Computed values

- MoAs in I41md: PET-OMAD-S (machine-learned potential) lowest zone-center optical phonon frequency (negative if imaginary) 119.4 1/cm, αV/3 (300 K) 6.678 ×10⁻⁶ K⁻¹, macroscopic Grüneisen parameter at room temperature 1.560, CP(T = 300 K) 46.46 J/(mol K), absolute entropy at 298.15 K 58.44 J/(mol K)
- AuCu3-type In3Y: PET-OMAD-S (machine-learned potential) lowest zone-center optical phonon frequency (negative if imaginary) 93.95 1/cm, αV/3 (300 K) 20.77 ×10⁻⁶ K⁻¹, macroscopic Grüneisen parameter at room temperature 2.187, CP(T = 300 K) 101.56 J/(mol K), absolute entropy at 298.15 K 177.76 J/(mol K) [experiment: linear thermal expansion coefficient = 18.2 10⁻⁶/K (293 K, X-ray diffraction)]
- Al2HgTe4 in I-4, No. 82: PBEsol lowest zone-center optical phonon frequency (negative if imaginary) 41.98 1/cm, αV/3 (300 K) 9.450 ×10⁻⁶ K⁻¹, macroscopic Grüneisen parameter at room temperature 0.696, CP(T = 300 K) 165.90 J/(mol K), absolute entropy at 298.15 K 293.79 J/(mol K)
- wurtzite ZnS in P63mc, at 5 GPa: PBEsol lowest zone-center optical phonon frequency (negative if imaginary) 63.20 1/cm, αV/3 (300 K) 3.714 ×10⁻⁶ K⁻¹, CTE perpendicular to c at room temperature 3.944 ×10⁻⁶ K⁻¹, linear expansion coefficient α∥c at room temperature 3.253 ×10⁻⁶ K⁻¹, macroscopic Grüneisen parameter at room temperature 0.552, CP(T = 300 K) 44.32 J/(mol K) [experiment: ZnS (phase not stated) at ambient pressure: Grüneisen parameter = 0.75 (high-temperature value, thermal expansion); ZnS (sphalerite, F-43m) at ambient pressure: heat capacity = 46 J/(mol K); ZnS (wurtzite 2H, P63mc) at ambient pressure: linear thermal expansion coefficient = 6.2 10⁻⁶/K (298 K, average coefficient)]
- MgPt in P-6m2: PBEsol lowest zone-center optical phonon frequency (negative if imaginary) 174.3 1/cm, αV/3 (300 K) 14.55 ×10⁻⁶ K⁻¹, CTE perpendicular to c at room temperature 20.47 ×10⁻⁶ K⁻¹, linear expansion coefficient α∥c at room temperature 2.700 ×10⁻⁶ K⁻¹, macroscopic Grüneisen parameter at room temperature 2.372, CP(T = 300 K) 48.18 J/(mol K)
- ordered Sc0.5Al0.5N in R-3m, No. 166: PET-OMAD-S (machine-learned potential) lowest zone-center optical phonon frequency (negative if imaginary) 211.9 1/cm, αV/3 (300 K) 7.668 ×10⁻⁶ K⁻¹, CTE perpendicular to c at room temperature 7.970 ×10⁻⁶ K⁻¹, linear expansion coefficient α∥c at room temperature 7.063 ×10⁻⁶ K⁻¹, macroscopic Grüneisen parameter at room temperature 1.694, CP(T = 300 K) 36.32 J/(mol K)
- Pd2Nb in Immm, No. 71: PET-OMAD-S (machine-learned potential) lowest zone-center optical phonon frequency (negative if imaginary) 129.5 1/cm, αV/3 (300 K) 10.59 ×10⁻⁶ K⁻¹, macroscopic Grüneisen parameter at room temperature 2.480, CP(T = 300 K) 72.96 J/(mol K), absolute entropy at 298.15 K 101.58 J/(mol K)
- Pb2CdS2Se in P-3m1: PET-OMAD-S (machine-learned potential) lowest zone-center optical phonon frequency (negative if imaginary) 48.62 1/cm, αV/3 (300 K) 23.31 ×10⁻⁶ K⁻¹, CTE perpendicular to c at room temperature -2.955 ×10⁻⁶ K⁻¹, linear expansion coefficient α∥c at room temperature 75.84 ×10⁻⁶ K⁻¹, macroscopic Grüneisen parameter at room temperature 2.506, CP(T = 300 K) 153.12 J/(mol K)
- γ-magnesium silver antimonide (MgAgSb), under 1.5 GPa: PET-OMAD-S (machine-learned potential) lowest zone-center optical phonon frequency (negative if imaginary) 139.2 1/cm, αV/3 (300 K) 15.74 ×10⁻⁶ K⁻¹, macroscopic Grüneisen parameter at room temperature 1.817, CP(T = 300 K) 73.68 J/(mol K), absolute entropy at 298.15 K 118.92 J/(mol K) [experiment: MgAgSb (F-43m) at ambient pressure: linear thermal expansion coefficient = 21 10⁻⁶/K (300 to 693 K, high-temperature powder X-ray diffraction)]
- Heusler AlCu2Hf: PET-OMAD-S (machine-learned potential) lowest zone-center optical phonon frequency (negative if imaginary) 132.2 1/cm, αV/3 (300 K) 12.48 ×10⁻⁶ K⁻¹, macroscopic Grüneisen parameter at room temperature 1.848, CP(T = 300 K) 96.08 J/(mol K), absolute entropy at 298.15 K 140.24 J/(mol K)
- wurtzite zinc monoselenide (ZnSe) in P63mc, No. 186: PET-OMAD-S (machine-learned potential) lowest zone-center optical phonon frequency (negative if imaginary) 54.04 1/cm, αV/3 (300 K) 8.962 ×10⁻⁶ K⁻¹, CTE perpendicular to c at room temperature 9.161 ×10⁻⁶ K⁻¹, linear expansion coefficient α∥c at room temperature 8.562 ×10⁻⁶ K⁻¹, macroscopic Grüneisen parameter at room temperature 0.974, CP(T = 300 K) 47.70 J/(mol K) [experiment: ZnSe (F-43m): linear thermal expansion coefficient = 7.7 10⁻⁶/K, heat capacity = 49 J/(mol K) (300 K); ZnSe (cubic, F-43m): linear thermal expansion coefficient = 7 10⁻⁶/K; ZnSe (sphalerite, F-43m): linear thermal expansion coefficient = 7.1 10⁻⁶/K; ZnSe (zincblende, F-43m): Grüneisen parameter = 0 (low-temperature limit, from thermal expansion)]
- lutetium disilicate (Lu2Si2O7) in C2/m, No. 12: PET-OMAD-S (machine-learned potential) lowest zone-center optical phonon frequency (negative if imaginary) 95.18 1/cm, αV/3 (300 K) -1.818 ×10⁻⁶ K⁻¹, macroscopic Grüneisen parameter at room temperature -0.325, CP(T = 300 K) 195.8 J/(mol K), absolute entropy at 298.15 K 207.8 J/(mol K) [experiment: linear thermal expansion coefficient = 5.4 10⁻⁶/K (polycrystal, 295 to 1523 K, dilatometry up to 1250 °C)]
- γ-vanadium dihydride (VH2) in Fm-3m, No. 225: PET-OMAD-S (machine-learned potential) lowest zone-center optical phonon frequency (negative if imaginary) 1238 1/cm, αV/3 (300 K) 10.12 ×10⁻⁶ K⁻¹, macroscopic Grüneisen parameter at room temperature 2.039, CP(T = 300 K) 27.447 J/(mol K), absolute entropy at 298.15 K 29.445 J/(mol K)
- thallium bismuth ditelluride (TlBiTe2) in R-3m, No. 166: PET-OMAD-S (machine-learned potential) lowest zone-center optical phonon frequency (negative if imaginary) 48.63 1/cm, αV/3 (300 K) 19.26 ×10⁻⁶ K⁻¹, macroscopic Grüneisen parameter at room temperature 1.465, CP(T = 300 K) 101.24 J/(mol K), absolute entropy at 298.15 K 220.32 J/(mol K)
- defect chalcopyrite cadmium gallium sulfide (CdGa2S4) in I-4, No. 82, under 6 GPa: PBEsol lowest zone-center optical phonon frequency (negative if imaginary) 82.43 1/cm, αV/3 (300 K) 5.330 ×10⁻⁶ K⁻¹, macroscopic Grüneisen parameter at room temperature 0.585, CP(T = 300 K) 154.84 J/(mol K), absolute entropy at 298.15 K 203.35 J/(mol K) [experiment: CdGa2S4 (I-4) at ambient pressure: heat capacity = 162 J/(mol K) (300 K), standard entropy = 226.1 J/(mol K) (298 K, heat capacity integration)]
- rhombohedral cadmium metastannate (CdSnO3): PBEsol lowest zone-center optical phonon frequency (negative if imaginary) 104.1 1/cm, αV/3 (300 K) 7.434 ×10⁻⁶ K⁻¹, macroscopic Grüneisen parameter at room temperature 1.219, CP(T = 300 K) 100.90 J/(mol K), absolute entropy at 298.15 K 110.85 J/(mol K)
- pyrite-type platinum diantimonide (PtSb2): PET-OMAD-S (machine-learned potential) lowest zone-center optical phonon frequency (negative if imaginary) 70.26 1/cm, αV/3 (300 K) 7.933 ×10⁻⁶ K⁻¹, macroscopic Grüneisen parameter at room temperature 1.435, CP(T = 300 K) 72.75 J/(mol K), absolute entropy at 298.15 K 113.73 J/(mol K) [experiment: heat capacity = 68.6 J/(mol K) (298.15 K)]
- ordered Sc0.75Ga0.25N in I4/mmm, No. 139: PBEsol lowest zone-center optical phonon frequency (negative if imaginary) 92.63 1/cm, αV/3 (300 K) 11.68 ×10⁻⁶ K⁻¹, CTE perpendicular to c at room temperature 13.05 ×10⁻⁶ K⁻¹, linear expansion coefficient α∥c at room temperature 8.947 ×10⁻⁶ K⁻¹, macroscopic Grüneisen parameter at room temperature 2.488, CP(T = 300 K) 39.80 J/(mol K)
- AgGaTe2 in I-42d: PBEsol lowest zone-center optical phonon frequency (negative if imaginary) 31.28 1/cm, αV/3 (300 K) 6.622 ×10⁻⁶ K⁻¹, macroscopic Grüneisen parameter at room temperature 0.726, CP(T = 300 K) 97.00 J/(mol K), absolute entropy at 298.15 K 177.40 J/(mol K) [experiment: linear thermal expansion coefficient = 9.12 10⁻⁶/K (chalcopyrite, 301 K, average over axes, X-ray powder diffraction), standard entropy = 186.8 J/(mol K) (298 K, EMF)]
- ZnCd2Te3 in I-4m2, No. 119: PBEsol lowest zone-center optical phonon frequency (negative if imaginary) 37.18 1/cm, αV/3 (300 K) 6.412 ×10⁻⁶ K⁻¹, macroscopic Grüneisen parameter at room temperature 0.673, CP(T = 300 K) 146.16 J/(mol K), absolute entropy at 298.15 K 272.58 J/(mol K)
- defect chalcopyrite zinc selenogallate (ZnGa2Se4): PET-OMAD-S (machine-learned potential) lowest zone-center optical phonon frequency (negative if imaginary) 77.43 1/cm, αV/3 (300 K) 10.97 ×10⁻⁶ K⁻¹, macroscopic Grüneisen parameter at room temperature 0.807, CP(T = 300 K) 166.60 J/(mol K), absolute entropy at 298.15 K 254.73 J/(mol K) [experiment: ZnGa2Se4 (phase not stated): heat capacity = 166.6 J/(mol K) (300 K, smoothed values)]
- ZrCo2Si2 in I4/mmm, No. 139, under 15 GPa: PBEsol lowest zone-center optical phonon frequency (negative if imaginary) 200.6 1/cm, αV/3 (300 K) 5.303 ×10⁻⁶ K⁻¹, macroscopic Grüneisen parameter at room temperature 1.497, CP(T = 300 K) 104.55 J/(mol K), absolute entropy at 298.15 K 102.80 J/(mol K)
- C15 Ni2Lu: PET-OMAD-S (machine-learned potential) lowest zone-center optical phonon frequency (negative if imaginary) 107.0 1/cm, αV/3 (300 K) 12.22 ×10⁻⁶ K⁻¹, macroscopic Grüneisen parameter at room temperature 1.758, CP(T = 300 K) 72.54 J/(mol K), absolute entropy at 298.15 K 107.22 J/(mol K)
- Sc3BPb in Pm-3m, No. 221: PBEsol lowest zone-center optical phonon frequency (negative if imaginary) 110.2 1/cm, αV/3 (300 K) 9.288 ×10⁻⁶ K⁻¹, macroscopic Grüneisen parameter at room temperature 1.301, CP(T = 300 K) 110.00 J/(mol K), absolute entropy at 298.15 K 145.75 J/(mol K)